Computed values

Ta2Mn [I4/mmm]
functional: vdW-DF-cx
V/N: 15.3 Å3/atom

Ba1 Mg1 O8 Si2 Sr2 [No. 164]
functional: r2SCAN
V/N: 13.1 Å3/atom

Ag2 Cd1 Sn1 Te4 [No. 121]
functional: HSE06
V/N: 34.1 Å3/atom

Lu2ZrWRu4 [R-3m]
functional: r2SCAN
V/N: 16.9 Å3/atom

Br2 Ge1 I2 Rb2 [No. 139], +2% (001) biaxial strain
functional: PET-OMat-S (machine-learned potential)
V/N: 42.8 Å3/atom

CuAg2Sn3Sb3 [R3]
functional: rVV10
remark: doubtful: it relaxed to a cell whose proportions differ from the given one's by over 8%
V/N: 26.4 Å3/atom

palladium diselenide [No. 205]
functional: PET-OMAD-S (machine-learned potential)
V/N: 19.4 Å3/atom
measured: PdSe2 (Pbca): volume = 21.20 Å³/atom (diffraction)

Ta5 W1 [No. 123]
functional: r2SCAN
V/N: 17.6 Å3/atom

Co1 In1 Mg1 [No. 47]
functional: r2SCAN
V/N: 19.1 Å3/atom

wurtzite zinc(II) sulfide
functional: SOGGA11
V/N: 20.8 Å3/atom
measured: volume = 19.81 Å³/atom (diffraction)

Cu1 Mo1 Rh2 [No. 47]
functional: r2SCAN
V/N: 13.6 Å3/atom

Ba1 Mn1 Na2 O8 P2 [No. 164]
functional: r2SCAN+U
V/N: 12.8 Å3/atom